PdFe<sub>2</sub>Mn (space group P4/mmm) | r2SCAN | formation energy -0.25 eV/atom
CsCu3Zn2V2O10Cl (space group C2) | r2SCAN+U | Curie Weiss temperature -62 K
Ca2PdPtN2 (space group Pmmm) | SevenNet-l3i5 (machine-learned potential) | lowest optical phonon at the zone centre (negative if imaginary) 69.35 cm⁻¹
CdPb<sub>3</sub>Se<sub>4</sub> (space group R-3m) | HSE06 | computed band gap 0.82 eV
CaTlTeBr (space group R3m) | r2SCAN+rVV10 | electron mass (in the ab plane) 1.4 m_e | electron mass (along c) 1.1 m_e
Cu<sub>4</sub>Bi<sub>4</sub>S<sub>9</sub> (space group Pnma), F<sub>S</sub> center, growth environment most conducive to this defect, lattice site 4c (0.03, 0.25, 0.88) | r2SCAN with HSE06 band edges | formation energy with Fermi level at valence band top (charge +1) -0.16 eV | formation energy with Fermi level at valence band top (charge -1) 2.03 eV
CaUSi4 (space group Pmma), 2 + 2 superlattice | mTASK (remark: not the ground state) | computed band gap 0.00 eV
Co4NiIr4 (space group I4/mmm) | r2SCAN | volume 12.4 Å³/atom
2H-tungsten diselenide, calculated at 300 K | r2SCAN+rVV10 | lattice thermal conductivity (a) 58 W/(m K) | lattice thermal conductivity (b) 58 W/(m K) | lattice thermal conductivity (c) 2.6 W/(m K); vs observed: thermal conductivity = 40 W/(m K) (in the basal plane, 295 K, time-domain thermoreflectance), thermal conductivity = 2 W/(m K) (along c, bulk)
rhombohedral yttrium oxyfluoride (space group R-3m), V<sub>O</sub> center | r2SCAN with HSE06 band edges (remark: further charges may be stable) | transition level above valence band (+2/+1) 4.39 eV | transition level below conduction band (+2/+1) 2.26 eV | transition level above valence band (+1/0) 4.79 eV | transition level below conduction band (+1/0) 1.86 eV | transition level above valence band (0/-1) 5.96 eV | transition level below conduction band (0/-1) 0.68 eV
Ni<sub>3</sub>Fe (space group I4/mmm) | r2SCAN | lowest optical phonon at the zone centre (negative if imaginary) 199.3 cm⁻¹
MoZnN<sub>2</sub> (space group P6<sub>3</sub>mc) | HSE06 | electronic permittivity 12.0 | refractive index 3.46 | birefringence 0.678 | reflectance below the gap 0.304 | electronic polarisability 7.87 Å³ per formula unit
Zn<sub>6</sub>RhLa<sub>2</sub> (space group P-3m1) | r2SCAN | reflectance (450 nm) 55 % | reflectance (550 nm) 59 % | reflectance (633 nm) 61 % | reflectance (650 nm) 62 %
amorphous Si65N25H10 at 2.243 g/cm³ | r2SCAN+rVV10 (remark: a learned potential made the glass) | pressure -3.1 GPa
CaLaBi6 (space group P4/mmm) | r2SCAN+rVV10 | absorption of a small sphere in water (400 to 700 nm) 13 μm²/μm³ | absorption of a small sphere in water (700 to 1350 nm) 3.3 μm²/μm³
amorphous HfO<sub>2</sub>-doped ZrO<sub>2</sub> (20 mol% HfO<sub>2</sub>) | r2SCAN+rVV10 (remark: a learned potential made the glass; this method failed its lab check; its conductivities tend to be low) | Allen-Feldman thermal conductivity at 300 K 0.999 W/(m K) | thermal diffusivity at 300 K 0.397 mm²/s